Computed values

Crystal & Symmetry & System & observed & Functional & Remark & Result \\
\hline
monoclinic KGeI$_{2}$Cl & P2$_{1}$/m & - & - & r²SCAN+rVV10 & - & energy above hull (E$_{hull}$) 51 meV/atom; cohesive energy per atom 2.89 eV per atom; density 3.53 g/cm3; energy of formation including the spin-orbit interaction -1.039 eV per atom \\
monoclinic Sc$_{5}$NCl$_{8}$ & C2/m & - & - & DFT-r2SCAN & - & shear modulus μ 26.9 GPa; elastic modulus 65.2 GPa; Poisson's ratio 0.21; density 3.00 g/cm3; bulk modulus −V(∂P/∂V) 35.3 GPa; universal anisotropy factor A$_{U}$ 0.69 \\
orthorhombic CoTe$_{2}$ & Pnnm & (101) facet & - & DFT-r2SCAN & - & workfunction 4.70 eV \\
monoclinic C$_{9}$H$_{14}$O$_{5}$ & P2$_{1}$ & - & - & r²SCAN+rVV10 shifted to the HSE06 gap & - & direct absorption onset at α = 1 μm⁻¹ 6.17 eV; calculated absorption onset relative to the band gap 0.01 eV; direct absorption onset at α = 10 μm⁻¹ 7.45 eV; linear absorption coefficient (direct transitions, 589 nm) 0.00 per μm; ideal solar cell efficiency for a 0.5 μm thick absorber with direct absorption only 0.0 % \\
trigonal KCs$_{2}$Br$_{3}$ & P-3m1 & - & - & r²SCAN+rVV10 & - & atomic volume 42.7 Å³/atom \\
triclinic InCrBF$_{6}$ & P1 & - & - & r²SCAN+U and HSE06 & - & band center of the strongest IR absorption 1134 cm⁻¹; infrared intensity I$_{IR}$ of the strongest IR-active phonon 958 km/mol; total infrared intensity 4002 km/mol; highest polar LO phonon frequency 1189 cm⁻¹ \\
rhombohedral VRb$_{3}$O$_{3}$S & R3c & - & - & r²SCAN+SOC & - & valence-band spin splitting Δ$_{v}$ 0.00 meV; conduction-band spin splitting 0.00 meV \\
monoclinic MnPm$_{2}$Cl$_{8}$ & C2/m & - & - & DFT-HSE06 & 4f levels left out & calculated minimum direct band gap 4.34 eV \\
cubic VMg$_{3}$O$_{4}$ & Pm-3m & - & - & r²SCAN+U & - & largest magnetic moment from the spin density integrated over an atomic sphere 2.19 μB \\
tetragonal Pt$_{2}$NbTi$_{5}$ & P-4m2 & - & - & DFT-r2SCAN & - & atomic volume 16.1 Å³/atom \\
Ra4PbS5 & I4 & - & - & r²SCAN+rVV10 & - & energy above hull (E$_{hull}$) 10 meV/atom; cohesive energy per atom 4.47 eV per atom; density 6.20 g/cm3; energy of formation including the spin-orbit interaction -1.933 eV per atom \\
tetragonal Al$_{2}$CuAsSe$_{2}$ & I-4m2 & - & - & DFT-r2SCAN & - & F$_{vib}$ including zero-point energy at 50 K 37 meV/atom; F$_{vib}$ including zero-point energy at 100 K 34 meV/atom; F$_{vib}$ including zero-point energy at 200 K 16 meV/atom; F$_{vib}$ including zero-point energy at 298 K -11 meV/atom; F$_{vib}$ including zero-point energy at 600 K -137 meV/atom; F$_{vib}$ including zero-point energy at 1000 K -363 meV/atom \\
tetragonal AgMg$_{6}$Sc & P4/mmm & - & - & DFT-r2SCAN & - & ε$_{2}$^inter(3 eV) 9.5; ε$_{2}$^inter(5 eV) 1.8 \\
monoclinic ordered Si$_{0.25}$Ge$_{0.75}$Cl$_{2}$ & Pm & - & - & GW (G0W0 from HSE06) & - & calculated band gap 3.85 eV \\
hexagonal AuYGe & P6$_{3}$mc & - & - & DFT-r2SCAN & - & u$_{rms}$ of Y along c at 298 K 0.081 Å; rms vibrational amplitude of yttrium in a direction perpendicular to c at 298 K 0.096 Å; u$_{rms}$ of Au along c at 298 K 0.145 Å; rms vibrational amplitude of gold in a direction perpendicular to c at 298 K 0.085 Å; u$_{rms}$ of Ge along c at 298 K 0.104 Å; rms vibrational amplitude of germanium in a direction perpendicular to c at 298 K 0.078 Å \\
trigonal Al$_{2}$Rh$_{3}$Sc & P-3m1 & - & - & DFT-r2SCAN & - & unscreened free-electron (Drude) plasma energy 3.12 eV; minimum Drude plasma frequency over polarization directions 2.54 eV; plasmonic figure of merit −ε′/ε″ at 633 nm 0.12; fraction of incident sunlight absorbed by an opaque specimen 47 %; luminous transmittance T$_{lum}$ for a 10 nm thin film 32 %; average interband contribution to Im(ε) in the 800–2500 nm range 34 \\
tetragonal CuZrBa & P4/nmm & lattice fixed to that of BaZrPt & - & DFT-r2SCAN & - & intrinsic resistivity at 300 K 119.1 μΩ-cm \\
yellow-phase SnCsI$_{3}$ & Pnma & r2SCAN+rVV10 optimized structure & - & G0W0 and the Bethe-Salpeter equation, for the lowest exciton, which may be dark or indirect & - & calculated optical bandgap 3.02 eV \\
hexagonal AlHfTi$_{6}$ & P-6m2 & (0001)-plane biaxial strain: +0.5% & - & DFT-r2SCAN & - & lowest zone-centre optic mode frequency (negative when imaginary) 87.40 cm⁻¹ \\
hexagonal Zn$_{3}$Pt$_{2}$Hf & P6/mmm & - & - & DFT-r2SCAN & - & Hf 5d partial density of states at the Fermi level per eV per Hf atom 1.30; Pt 5d partial density of states at the Fermi level per eV per Pt atom 0.22; Zn 3d partial density of states at the Fermi level per eV per Zn atom 0.017 \\
rock salt BaO & - & Ba-site Co (Co$_\text{Ba}$), in the growth environment that most promotes this defect & - & r²SCAN with HSE06 band edges & further charges may be stable & charge-state 0 formation energy (E$_{F}$ at the VB maximum) 2.02 eV; charge-state -1 formation energy (E$_{F}$ at the VB maximum) 4.17 eV; charge-state -2 formation energy (E$_{F}$ at the VB maximum) 7.88 eV \\
Ti5CSb3 & P63/mcm & - & - & DFT-r2SCAN & - & Ti 3d partial density of states at the Fermi level per eV per Ti atom 1.32; C 2p partial density of states at the Fermi level per eV per C atom 0.17; Sb 5s partial density of states at the Fermi level per eV per Sb atom 0.017; Sb 5p partial density of states at the Fermi level per eV per Sb atom 0.10 \\
defect chalcopyrite Ga$_{2}$ZnSe$_{4}$ & I-4 & - & Ga2ZnSe4 (defect stannite, I-42m): bulk modulus 47 GPa (powder, 300 K, high-pressure X-ray diffraction) & DFT-r2SCAN & - & bulk modulus 44 GPa \\
monoclinic C$_{10}$H$_{12}$CdN$_{10}$O$_{4}$S$_{2}$ & P2$_{1}$/c & - & - & r²SCAN+rVV10 & - & 2p orbital population per N atom (occupied states) 3.3; barycentre of the filled part of the N 2p band referenced to the valence band edge E$_{v}$ -4.49 eV; 1s orbital population per H atom (occupied states) 0.6; barycentre of the filled part of the H 1s band referenced to the valence band edge E$_{v}$ -6.19 eV; 3p orbital population per S atom (occupied states) 4.4; barycentre of the filled part of the S 3p band referenced to the valence band edge E$_{v}$ -1.71 eV \\
Ag(111) bonded to bismite-type Bi$_{2}$O$_{3}$(−101) & - & - & - & r²SCAN+rVV10 & this method failed a lab check: a work of adhesion's change between two substrates & work of interfacial separation per unit area 0.64 J/m2; work of adhesion (lesser of the work of separation and twice the metal surface energy) 0.64 J/m2; contact angle (CA) 119 ° \\
tetragonal Sn$_{2}$InZnBa & I-4m2 & - & - & DFT-r2SCAN & - & unscreened free-electron (Drude) plasma energy 4.09 eV; minimum Drude plasma frequency over polarization directions 1.93 eV; lowest volume plasmon energy E$_{p}$ 11.15 eV; plasmonic figure of merit −ε′/ε″ at 633 nm 0.04; fraction of incident sunlight absorbed by an opaque specimen 39 %; luminous transmittance T$_{lum}$ for a 10 nm thin film 17 % \\
trigonal ordered Hg$_{0.8}$Cd$_{0.2}$S & P3m1 & holes & - & r²SCAN+SOC & The undoped crystal's own electrons and holes change the coefficient by 10 μV/K or more up to 10¹⁹ per cm³ at 300 K, up to 10²⁰ at 600 K and up to 10²⁰ at 900 K, and the second set's often at heavier doping and lower temperature too. Those values, of which some even have their sign reversed, hang on the gap, and on giving electrons and holes the same relaxation time. r2SCAN usually makes a gap too narrow & Seebeck coefficient at 600 K and a carrier concentration of 1e+18 cm⁻³ -104 μV/K; Seebeck coefficient at 600 K and a carrier concentration of 1e+19 cm⁻³ 19 μV/K; Seebeck coefficient at 600 K and a carrier concentration of 1e+20 cm⁻³ 207 μV/K; Seebeck coefficient at 600 K and a carrier concentration of 1e+21 cm⁻³ 94 μV/K \\
BaMn2O3 & Immm & - & - & r²SCAN+U & - & nearest-neighbour Mn–O distance 2.06 Å; nearest-neighbour Ba–O distance 2.82 Å \\
orthorhombic Al$_{4}$ZnNi$_{2}$La & Immm & - & - & DFT-r2SCAN & - & Bader volume averaged over La sites 22.2 Å³; Bader volume averaged over Ni sites 24.7 Å³; Bader volume averaged over Zn sites 16.7 Å³; Bader volume averaged over Al sites 11.7 Å³ \\
AuCe₂P₂O & P1̄, triclinic & at 600 kelvin & - & DFT-r2SCAN & - & frequency at 50% cumulative lattice thermal conductivity 34 cm⁻¹; frequency at 90% cumulative lattice thermal conductivity 105 cm⁻¹ \\
trigonal In$_{2}$Pd$_{2}$AgNi & P3m1 & - & - & WC & - & atomic volume 16.1 Å³/atom \\
sinoite (Si$_{2}$ON$_{2}$) & - & - & volume 11.70 Å³/atom (diffraction) & r²SCAN0 & - & atomic volume 11.7 Å³/atom \\